Compound, Symmetry, Case, Method, Remark, Result, experimental value
Sc6B2InSn, Fm-3m, -, PET-OMAD-S (machine-learned potential), -, polycrystalline shear wave velocity 3.664 km s⁻¹; Debye characteristic temperature from elastic data 446.0 K, -
ordered LaRh2As1.5P0.5, P-4m2, -, r2SCAN, -, total magnetic moment per atom 0.00 Bohr magnetons per atom, -
InPdRhZr, F-43m, -, r2SCAN, -, Zr 4d contribution to N(EF) in states per eV per Zr atom 0.71; Rh 4d contribution to N(EF) in states per eV per Rh atom 0.77; Pd 4d contribution to N(EF) in states per eV per Pd atom 0.36; In 5s contribution to N(EF) in states per eV per In atom 0.040; In 5p contribution to N(EF) in states per eV per In atom 0.50, -
Au(100)/PdP2O6(010) stack, -, -, r2SCAN+rVV10, -, shortest interfacial contact distance 2.32 Å, -
wurtzite AsIn, P63mc, [0001] axis strained uniaxially by -1.6%, vdW-DF2, -, atomic volume 32.1 Å3/atom, unstrained AsIn (F-43m): volume = 27.79 Å³/atom (diffraction)
AgBaIn2Zn, I4mm, -, optB88-vdW, -, atomic volume 27.2 Å3/atom, -
CrTa2, I4/mmm, -, r2SCAN+rVV10, -, bulk modulus 215 GPa, -
Co2HfIr2TaZn2, P-4m2, -, r2SCAN, -, bulk modulus 206 GPa, -
YInO3/PbZrO3 on BiScO3(001), -, -, a dielectric-dependent hybrid+SOC, this method failed a lab check: barrier for electrons, conduction band offset Ec(second layer) − Ec(first layer) -0.743 eV, -
Ag2F2O6Se2Zr (001) surface, Cmce, -, r2SCAN, may be polar, surface energy per unit area 0.47 J m-2, -
Pd5Ag3, Cmmm, +0.8% uniaxial strain along [010], EAM (force field), without LO-TO splitting, ω_max(Γ) 202 cm⁻¹, -
ZnMn3O7, R-3, -, r2SCAN+U+rVV10, -, Nv at 300 K 5.1e+20 per cm³; ΔE to next VB (same spin) 0.01 eV; separation of the valence-band edges of the two spin channels 0.30 eV, -
CaIn2P2, R-3m, n-type conduction, HSE06+SOC, -, maximum power factor divided by relaxation time at 300 K 18 ×10¹⁰ W/(m K² s); maximum power factor divided by relaxation time at 600 K 50 ×10¹⁰ W/(m K² s); maximum power factor divided by relaxation time at 900 K 85 ×10¹⁰ W/(m K² s), -
red lead (O4Pb3), -, [110] axis strained uniaxially by -3.6%, r2SCAN, -, average strain perpendicular to the loading direction 0.791 %, -
Br5MnRbSn, C2/c, -, r2SCAN+U+rVV10, -, ΔE_hull 77 meV per atom; theoretical density 3.80 g/cm^3; ΔHf (incl. SOC) -1.228 eV atom⁻¹, -
P213 PtAl(110) on Pnma SrZrO3(001), -, -, r2SCAN+rVV10, this method failed a lab check: work of separation, separation work 1.97 J m-2, -
RuSiZr, Pnma, [001] axis strained uniaxially by -2.4%, HSE06, -, calculated Eg 0.00 eV, "unstrained RuSiZr (Fe2P type, P-62m): band gap = 0 eV (a metal, no gap)"
Hf3S4Se4W, Cm, "Cm ordered phase, 33% dissimilar pairs", r2SCAN, -, formation energy per atom -1.35 eV atom⁻¹, -
C11H16Cl3N5Pd, P-1, -, r2SCAN+rVV10 shifted to the HSE06 gap, -, refractive index n (λ → ∞) 1.78; clamped-ion dielectric permittivity ε(∞) 3.19; n at 589 nm 1.82; birefringence in the long-wavelength limit 0.303; refractive-index anisotropy at 589 nm 0.333; Abbe number 29, -
Ni5Cu2Ga, I4/mmm, -, r2SCAN, -, volume-specific absorption cross-section σ_abs/V of a small sphere in H₂O (400–700 nm) 18 μm²/μm³; volume-specific absorption cross-section σ_abs/V of a small sphere in H₂O (700–1350 nm) 3.4 μm²/μm³, -
CaCuH4K, P21/m, -, HSE06, -, calculated minimum direct energy gap 3.84 eV; calculated band gap with SOC 3.79 eV, -
Ba2NiGa, R3m, -, r2SCAN+rVV10, -, minimum nickel–gallium bond distance d_min 2.50 Å; minimum barium–gallium bond distance d_min 3.31 Å; minimum barium–nickel bond distance d_min 3.31 Å, -
delafossite CuN2Ta, R-3m, -, r2SCAN, -, ΔE_hull 149 meV per atom; cohesive energy per atom 6.06 eV atom⁻¹; theoretical density 9.15 g/cm^3; ΔHf (incl. SOC) -0.698 eV atom⁻¹, -
ordered InAs0.25P0.25Sb0.5, Cm, "[010], [100] shear strain component = +2.4%", PBEsol, -, frequency of the lowest Γ-point optical mode (negative values denote imaginary frequencies) 32.74 cm⁻¹, -